Computed values

fluorite-type SnO2 in Fm-3m, #225 by rigid-ion Morse (force field) => total-energy difference E − E_Pbcn 290.0 meV/atom
K3PuSb2Se6 in C2/m by r²SCAN+rVV10 => Sb–Se nearest-neighbor distance 2.90 Å, Pu–Se nearest-neighbor distance 2.93 Å, K–Se nearest-neighbor distance 3.25 Å
ferroelectric LiNbO3 in R3c, #161, (01-12) surface plane by r²SCAN+rVV10 => surface energy 1.1 J/m^2
Ta3Cr2 in I4/mmm, on the lattice of V3Cr2 by r²SCAN => average nearest-neighbour interatomic distance 2.482 Å, average distance from the Ta site to its first coordination shell 2.670 Å
Ga3 Nb1 O14 Si2 Sr3 in P321, #150 by Boltzmann equation in the hybrid HSE06 => HSE06 BTE fraction of phonon thermal conductivity arising from intermode tunneling at 300 K 31.90 %, ratio of κ_L along the most conductive direction to that along the least conductive at 300 K (Boltzmann transport, HSE06) 1.46, lattice contribution to the thermal conductivity at 300 K, minimized over direction (Boltzmann equation, HSE06 hybrid functional) 1.39 W m⁻¹ K⁻¹, average fractional linewidth Γ/ω at T = 300 K from the HSE06 phonon BTE 3.13 %, directionally averaged HSE06 κ_L at 300 K 1.6 W m⁻¹ K⁻¹
Bi1 O4 V1 in Cmcm, #63 by r²SCAN (remark: has imaginary modes; without LO-TO splitting) => highest Γ-point phonon frequency 911 1/cm [experimental value: Bi1 O4 V1 (monoclinic scheelite (clinobisvanite), C2/c): highest zone-centre phonon = 826 cm⁻¹ (powder, Raman spectroscopy)]
Al8 Co1 Sc2 in P4/mmm, #123 by HSE => DOS within ~0.4 eV of E_F 0.270 states/eV per atom
ordered Hf0.8Zr0.2S1.6Te0.4, neutral S-site vacancy (VS) (site 2 of 4) in a sheet, 30-atom simulation cell by HSEsol+SOC => ionisation energy 5.2 eV
Al0.58Sr0.42O0.62N0.45 glass by r²SCAN+rVV10 (remark: a learned potential made the glass) => mass density (ρ) 3.786 g/cm³, modulus of elasticity in tension 99.494 GPa, ⟨CN_cation⟩ 4.875, average bond length 2.249 Å, formation energy relative to the pure elements -2.328 eV atom⁻¹
Co1 Fe7 in Immm, #71, (011) surface plane, outermost layer a half layer of Fe, subsurface Fe, Fe, Fe and Co by r²SCAN => tensile surface stress τ averaged over in-plane directions 2.1 N/m
As16 S17 in P2, #3, (10-3) surface plane by r²SCAN+rVV10 => surface energy 0.2 J/m^2
Ca1 In4 Ir1 in Pmma, #51 by r²SCAN => incompressibility 72 GPa
Au5 Ba2 Zn5 in Pmmm, #47 by r²SCAN => Au–Zn nearest-neighbor distance 2.67 Å, d_NN(Au–Au) 2.86 Å, Ba–Au nearest-neighbor distance 3.29 Å
ordered GeSe0.5S0.5 in Pmc2_1, #26, As dopant on a Ge site (AsGe), Wyckoff position 2b at (0.5, 0.36, 0.25) by r²SCAN+rVV10 with HSE06 band edges (remark: further charges may be stable) => ε(-1/+1) − E_v 0.96 eV, E_c − ε(-1/+1) 0.59 eV
Fe1 Ga2 Si1 in P6_3/mmc, #194, (0001) in-plane biaxial strain of -1.2% by HSE (remark: without LO-TO splitting) => highest Γ-point phonon frequency 406 1/cm
Co1 Ni2 Pd1 in P4/mmm, #123, (001) in-plane biaxial strain of +2% by PBEsol+DMFT => max. long-lived d moment (PM state) 1.429 μ_B, maximum instantaneous local moment of a d shell 1.811 μ_B, quasiparticle mass enhancement factor m*/m_b 3.239